## Ga₃CuAsPTe₂ [I2₁2₁2₁]
PET-MAD-S 1.6+D3(BJ) (machine-learned potential) results
Voigt–Reuss–Hill shear modulus: 34.27 GPa
Young's modulus (Voigt–Reuss–Hill average): 86.82 GPa
maximum zone-centre phonon frequency ω_max of the modelled cell: 340.2 1/cm
energy of mixing ΔE_mix (reference states: CuGa₃As₂Te₂ and CuGa₃P₂Te₂, both in space group P4̄m2): 1.261 meV per atom
Poisson's ratio (Voigt–Reuss–Hill average): 0.267
isotropic aggregate V_P: 4.423 km s⁻¹

## Co3NiAl8 [Pm-3m]
EAM (force field) results
Voigt–Reuss–Hill shear modulus: 41.81 GPa
Young's modulus (Voigt–Reuss–Hill average): 111.9 GPa
maximum zone-centre phonon frequency ω_max of the modelled cell: 355.0 1/cm
energy of mixing ΔE_mix (reference states: CoAl₂ and NiAl₂, both in space group Fm3̄m): -1.938 meV per atom
Poisson's ratio (Voigt–Reuss–Hill average): 0.339
isotropic aggregate V_P: 6.388 km s⁻¹

## YPd3Au4 [I4/mmm]
MACE-MPA-0 (machine-learned potential) results
Voigt–Reuss–Hill shear modulus: 33.85 GPa
Young's modulus (Voigt–Reuss–Hill average): 92.96 GPa
elastic tensor component C11: 159.6 GPa
elastic tensor component C12: 90.17 GPa
elastic tensor component C13: 112.7 GPa
elastic tensor component C33: 151.0 GPa

## IrMgSb [F4̄3m]
PET-OMat-S (machine-learned potential) results
Voigt–Reuss–Hill shear modulus: 46.54 GPa
Young's modulus (Voigt–Reuss–Hill average): 122.5 GPa
elastic tensor component C11: 164.0 GPa
elastic tensor component C12: 84.13 GPa
elastic tensor component C44: 51.54 GPa
Poisson's ratio (Voigt–Reuss–Hill average): 0.316

## SrMnSnSb [Cmcm]
MACE-MPA-0 (machine-learned potential) results
remark: doubtful: it relaxed to a cell whose proportions differ from the given one's by over 8%
Voigt–Reuss–Hill shear modulus: 16.63 GPa
Young's modulus (Voigt–Reuss–Hill average): 44.53 GPa
maximum zone-centre phonon frequency ω_max of the modelled cell: 224.0 1/cm
Poisson's ratio (Voigt–Reuss–Hill average): 0.339
isotropic aggregate V_P: 3.428 km s⁻¹
transverse acoustic velocity v_T in polycrystalline form: 1.692 km s⁻¹

## MgCaSi₃ [Pmn2₁]
PET-MAD-S 1.6 (machine-learned potential) results
Voigt–Reuss–Hill shear modulus: 18.09 GPa
Young's modulus (Voigt–Reuss–Hill average): 48.62 GPa
Poisson's ratio (Voigt–Reuss–Hill average): 0.344
isotropic aggregate V_P: 5.902 km s⁻¹
transverse acoustic velocity v_T in polycrystalline form: 2.881 km s⁻¹
θ_D from elastic constants: 340.6 K

## Ge4SSeTe2 [Cmmm]
PET-OMAD-S (machine-learned potential) results
Voigt–Reuss–Hill shear modulus: 30.33 GPa
Young's modulus (Voigt–Reuss–Hill average): 77.90 GPa
Poisson's ratio (Voigt–Reuss–Hill average): 0.284
isotropic aggregate V_P: 4.136 km s⁻¹
transverse acoustic velocity v_T in polycrystalline form: 2.271 km s⁻¹
θ_D from elastic constants: 264.4 K

## AgTiB [Cmcm]
PET-OMAD-S (machine-learned potential) results
Voigt–Reuss–Hill shear modulus: 91.64 GPa
Young's modulus (Voigt–Reuss–Hill average): 230.4 GPa
Poisson's ratio (Voigt–Reuss–Hill average): 0.257
isotropic aggregate V_P: 6.121 km s⁻¹
transverse acoustic velocity v_T in polycrystalline form: 3.500 km s⁻¹
θ_D from elastic constants: 501.3 K

## CO₂ [P4₂/mnm], started as P41212
rVV10 results
Voigt–Reuss–Hill shear modulus: 4.57 GPa
Young's modulus (Voigt–Reuss–Hill average): 11.89 GPa
energy per atom referenced to the Pbcn structure: -5.57 meV per atom
Poisson's ratio (Voigt–Reuss–Hill average): 0.300
experimental value: CO2 (Pa-3): Poisson's ratio = 0.26 (80 K); CO2 (solid, Pa-3): Young's modulus = 13.12 GPa (80 K)

## Fe₃CaO₄ [Pm3̄m]
PET-OMat-S (machine-learned potential) results
Voigt–Reuss–Hill shear modulus: 35.79 GPa
Young's modulus (Voigt–Reuss–Hill average): 98.13 GPa
maximum zone-centre phonon frequency ω_max of the modelled cell: 500.4 1/cm
Poisson's ratio (Voigt–Reuss–Hill average): 0.371
isotropic aggregate V_P: 5.975 km s⁻¹
transverse acoustic velocity v_T in polycrystalline form: 2.708 km s⁻¹

## TlLa₂O₄F [C2/m]
SevenNet-0 (machine-learned potential) results
Voigt–Reuss–Hill shear modulus: 34.20 GPa
Young's modulus (Voigt–Reuss–Hill average): 91.99 GPa
Poisson's ratio (Voigt–Reuss–Hill average): 0.345
isotropic aggregate V_P: 4.316 km s⁻¹
transverse acoustic velocity v_T in polycrystalline form: 2.099 km s⁻¹
θ_D from elastic constants: 284.0 K

## In₂LaRbI₆ [R3]
PET-MAD-S 1.6 (machine-learned potential) results
Voigt–Reuss–Hill shear modulus: 2.00 GPa
Young's modulus (Voigt–Reuss–Hill average): 5.62 GPa
elastic tensor component C11: 13.10 GPa
elastic tensor component C12: 11.07 GPa
elastic tensor component C13: 7.77 GPa
elastic tensor component C33: 10.25 GPa

## AgBa₂As [Fm3̄m]
GGA-PBEsol results
Voigt–Reuss–Hill shear modulus: 22.51 GPa
Young's modulus (Voigt–Reuss–Hill average): 56.04 GPa
elastic tensor component C11: 69.10 GPa
elastic tensor component C12: 20.32 GPa
elastic tensor component C44: 21.34 GPa

## Bi₃SbTe₆ [P2₁/m]
GGA-PBEsol results
Voigt–Reuss–Hill shear modulus: 8.81 GPa
Young's modulus (Voigt–Reuss–Hill average): 23.95 GPa
Poisson's ratio (Voigt–Reuss–Hill average): 0.359
isotropic aggregate V_P: 2.332 km s⁻¹
transverse acoustic velocity v_T in polycrystalline form: 1.094 km s⁻¹

## ordered CuS₀.₂₅Se₀.₂₅Te₀.₅ [P3m1]
MACE-MPA-0 (machine-learned potential) results
Voigt–Reuss–Hill shear modulus: 11.90 GPa
Young's modulus (Voigt–Reuss–Hill average): 33.31 GPa
elastic tensor component C11: 66.33 GPa
elastic tensor component C12: 47.57 GPa
elastic tensor component C13: 47.10 GPa
elastic tensor component C33: 83.91 GPa

## AgAu [Pbcm], 2 + 2 superlattice
r²SCAN results
remark: doubtful: differences from other cells or methods may come from unequal k-meshes, smearings or other settings
Voigt–Reuss–Hill shear modulus: 27.86 GPa
Young's modulus (Voigt–Reuss–Hill average): 77.79 GPa

## TiScP₂ [I4₁/amd]
PET-OMAD-S (machine-learned potential) results
Voigt–Reuss–Hill shear modulus: 68.23 GPa
Young's modulus (Voigt–Reuss–Hill average): 171.1 GPa
elastic tensor component C11: 292.5 GPa
elastic tensor component C12: 28.10 GPa
elastic tensor component C13: 27.94 GPa
elastic tensor component C33: 289.7 GPa

## ordered BaAs₁.₅P₁.₅ [Cm]
HSE results
Voigt–Reuss–Hill shear modulus: 23.19 GPa
Young's modulus (Voigt–Reuss–Hill average): 58.62 GPa
energy of mixing ΔE_mix (reference states: BaP₃ and BaAs₃, both in space group C2/m): 37.33 meV per atom
Poisson's ratio (Voigt–Reuss–Hill average): 0.264
isotropic aggregate V_P: 3.945 km s⁻¹
transverse acoustic velocity v_T in polycrystalline form: 2.234 km s⁻¹

## Zn₃CoBa [Pm3̄m]
SevenNet-l3i5 (machine-learned potential) results
Voigt–Reuss–Hill shear modulus: 24.80 GPa
Young's modulus (Voigt–Reuss–Hill average): 65.05 GPa
elastic tensor component C11: 133.9 GPa
elastic tensor component C12: 19.35 GPa
elastic tensor component C44: 13.03 GPa
Poisson's ratio (Voigt–Reuss–Hill average): 0.312

## CuBa₂O₂F [R3̄m]
PET-OMAD-S (machine-learned potential) results
Voigt–Reuss–Hill shear modulus: 14.92 GPa
Young's modulus (Voigt–Reuss–Hill average): 40.82 GPa
elastic tensor component C11: 83.85 GPa
elastic tensor component C12: 52.94 GPa
elastic tensor component C13: 35.41 GPa
elastic tensor component C33: 62.78 GPa

## Cd₂HgS₂Se [Imm2]
DFT-LDA results
Voigt–Reuss–Hill shear modulus: 16.98 GPa
Young's modulus (Voigt–Reuss–Hill average): 46.84 GPa
Poisson's ratio (Voigt–Reuss–Hill average): 0.380
isotropic aggregate V_P: 3.735 km s⁻¹
transverse acoustic velocity v_T in polycrystalline form: 1.645 km s⁻¹

## TlRbS₅ [Cm]
MACE-MPA-0 (machine-learned potential) results
remark: doubtful: it relaxed to a cell whose proportions differ from the given one's by over 8%
Voigt–Reuss–Hill shear modulus: 3.14 GPa
Young's modulus (Voigt–Reuss–Hill average): 7.96 GPa
Poisson's ratio (Voigt–Reuss–Hill average): 0.267
isotropic aggregate V_P: 1.744 km s⁻¹
transverse acoustic velocity v_T in polycrystalline form: 0.984 km s⁻¹
θ_D from elastic constants: 101.7 K

## ZrSe₂ [Fd3̄m]
GGA-PBEsol results
Voigt–Reuss–Hill shear modulus: 23.28 GPa
Young's modulus (Voigt–Reuss–Hill average): 57.74 GPa
elastic tensor component C11: 59.53 GPa
elastic tensor component C12: 25.75 GPa
elastic tensor component C44: 28.86 GPa
Poisson's ratio (Voigt–Reuss–Hill average): 0.240

## Ti₂CdC [R3m]
PET-OMat-S (machine-learned potential) results
Voigt–Reuss–Hill shear modulus: 58.23 GPa
Young's modulus (Voigt–Reuss–Hill average): 148.8 GPa
elastic tensor component C11: 237.4 GPa
elastic tensor component C12: 76.71 GPa
elastic tensor component C13: 45.53 GPa
elastic tensor component C33: 201.9 GPa

## GaCdPSe [R3m]
PET-MAD-S 1.6 (machine-learned potential) results
Voigt–Reuss–Hill shear modulus: 30.52 GPa
Young's modulus (Voigt–Reuss–Hill average): 78.62 GPa
elastic tensor component C11: 103.4 GPa
elastic tensor component C12: 36.47 GPa
elastic tensor component C13: 37.04 GPa
elastic tensor component C33: 132.1 GPa

## InHgPSe [R3m]
r²SCAN results
Voigt–Reuss–Hill shear modulus: 23.40 GPa
Young's modulus (Voigt–Reuss–Hill average): 61.95 GPa
elastic tensor component C11: 92.23 GPa
elastic tensor component C12: 38.93 GPa
elastic tensor component C13: 38.60 GPa

## wurtzite BeO
PET-OMAD-S (machine-learned potential) results
Voigt–Reuss–Hill shear modulus: 143.3 GPa
Young's modulus (Voigt–Reuss–Hill average): 350.1 GPa
elastic tensor component C11: 413.9 GPa
elastic tensor component C12: 125.4 GPa
elastic tensor component C13: 82.30 GPa
elastic tensor component C33: 476.7 GPa
experimental value: shear modulus = 159.2 GPa, Young's modulus = 300 GPa (ceramic), C11 = 460.6 GPa (wurtzite, single crystal, 298 K, adiabatic), C12 = 126.5 GPa (single crystal, 300 K), C13 = 88 GPa (bromellite), C33 = 491.6 GPa (wurtzite, 298 K, ultrasonic)

## ordered Ga₀.₈Al₀.₂N [I4̄]
PET-OMAD-S (machine-learned potential) results
Voigt–Reuss–Hill shear modulus: 102.5 GPa
Young's modulus (Voigt–Reuss–Hill average): 259.1 GPa
elastic tensor component C11: 294.9 GPa
elastic tensor component C12: 111.3 GPa
elastic tensor component C13: 141.5 GPa
elastic tensor component C33: 265.3 GPa

## Li2NiIn [F-43m], on the lattice of Li2PtIn
GGA-PBEsol results
remark: doubtful: differences from other cells or methods may come from unequal k-meshes, smearings or other settings
Voigt–Reuss–Hill shear modulus: 25.63 GPa
Young's modulus (Voigt–Reuss–Hill average): 64.37 GPa
elastic tensor component C11: 60.68 GPa
elastic tensor component C12: 35.59 GPa
elastic tensor component C44: 41.19 GPa

## Ni₂ZrMg [P4/mmm]
SevenNet-l3i5 (machine-learned potential) results
Voigt–Reuss–Hill shear modulus: 35.97 GPa
Young's modulus (Voigt–Reuss–Hill average): 95.51 GPa
elastic tensor component C11: 124.7 GPa
elastic tensor component C12: 89.56 GPa
elastic tensor component C13: 68.92 GPa
elastic tensor component C33: 127.8 GPa

## Zn₃RhZr₃Ge₂ [P6̄2m]
PET-MAD-S 1.6 (machine-learned potential) results
Voigt–Reuss–Hill shear modulus: 61.95 GPa
Young's modulus (Voigt–Reuss–Hill average): 160.3 GPa
elastic tensor component C11: 190.4 GPa
elastic tensor component C12: 69.86 GPa
elastic tensor component C13: 115.3 GPa
elastic tensor component C33: 203.4 GPa

## Cd2Hg3STe4 [Cm]
Stillinger-Weber (force field) results
Voigt–Reuss–Hill shear modulus: 17.54 GPa
Young's modulus (Voigt–Reuss–Hill average): 46.75 GPa
Poisson's ratio (Voigt–Reuss–Hill average): 0.333
isotropic aggregate V_P: 3.129 km s⁻¹
transverse acoustic velocity v_T in polycrystalline form: 1.566 km s⁻¹
θ_D from elastic constants: 165.1 K